First-principles data

Formula	Space group	Case	Method	Remark	Result	expt.
NiClI	-	two-dimensional crystal, under an in-plane biaxial strain of +0.5%	DFT (PBEsol)	-	largest on-site spin moment 1.330 Bohr magnetons; energy difference ΔE with respect to the unstrained lattice 0.084 meV per atom; mean in-plane 2D stress (positive = tensile) 0.242 N/m	-
CrS2O6	P21/c	-	PBE+U	-	largest on-site spin moment 2.880 Bohr magnetons	-
NaCuIn2I8	No. 156	(1,1) superlattice	HSEsol	-	largest on-site spin moment 0.180 Bohr magnetons	-
MnBr2	No. 12	-	r2SCAN+rVV10	-	largest on-site spin moment 4.499 Bohr magnetons	MnBr2 (CdI2 type, P-3m1): ordered moment = 5 μB (for Mn)
Cs2Mn3CoF12	R-3m	-	r2SCAN meta-GGA	-	largest on-site spin moment 4.280 Bohr magnetons	-
Na2Cu2TeO6	C2/m	-	r2SCAN meta-GGA	-	largest on-site spin moment 0.650 Bohr magnetons	-
Ca3Mn2O7	Cmcm	-2.4% biaxial strain in the (001) plane	DFT (PBEsol)	-	largest on-site spin moment 2.587 Bohr magnetons; half-trace of the in-plane stress tensor (compression negative) -8.922 GPa	-
cubic VFeSb	-	in the unit cell of NbFeSb	DFT (PBEsol)	-	largest on-site spin moment 0.000 Bohr magnetons	-
Ag6CuVF12	No. 148	-	r2SCAN meta-GGA	-	largest on-site spin moment 1.600 Bohr magnetons	-
HfVS4	No. 7	-	DFT-LDA	-	largest on-site spin moment 1.147 Bohr magnetons	-
LaCeCu2Sn2	No. 187	(2,2) superlattice	DFT (PBE)	-	largest on-site spin moment 0.657 Bohr magnetons	-
K3NiO3	No. 12	-	r2SCAN meta-GGA	-	largest on-site spin moment 1.820 Bohr magnetons	-
CoSbO3	No. 99	+1.6% equibiaxial strain in (001), other strain components zero	rev-vdW-DF2	-	largest on-site spin moment 2.570 Bohr magnetons; energy difference ΔE with respect to the unstrained lattice 4.536 meV per atom; half-trace of the in-plane stress tensor (compression negative) 3.817 GPa	-
MnBi2Te4	No. 166	two-dimensional crystal, layer number N = 1	revTPSS	-	largest on-site spin moment 4.193 Bohr magnetons	-
NiAg	No. 166	Ag-site Pt (PtAg), 1-in-16 replacement	DFT (PBE)	-	largest on-site spin moment 0.422 Bohr magnetons	-
double perovskite Ba2MnMoO6	Fm-3m	-	DFT (PBEsol)	-	largest on-site spin moment 4.146 Bohr magnetons	ordered moment = 3.87 μB (for Mn, 1.5 K, neutron powder diffraction)
Sr5Fe2Cr3O14	No. 164	-	PBE+U	-	largest on-site spin moment 4.210 Bohr magnetons	-
2H-BaMnO3	P63/mmc	-	TASK	not the ground state	largest on-site spin moment 3.056 Bohr magnetons	ordered moment = 1.31 μB (for Mn, 1.7 K, neutron powder diffraction)
K4MgMn3F12	Im-3m	-	PBE+U	-	largest on-site spin moment 4.670 Bohr magnetons	-
LaCr12C6	No. 166	-	DFT (PBE)	-	largest on-site spin moment 0.000 Bohr magnetons	-
SrCoGa	No. 57	-	DFT (PBE)	-	largest on-site spin moment 0.100 Bohr magnetons	-
Pb2FeSe2Te	P3m1	-	HSE06 hybrid DFT	-	largest on-site spin moment 3.474 Bohr magnetons	-
LiSrTiH6	No. 216	-	revPBE	-	largest on-site spin moment 0.655 Bohr magnetons	-
Fe3MnSiO7	No. 173	-	r2SCAN meta-GGA	-	largest on-site spin moment 3.660 Bohr magnetons	-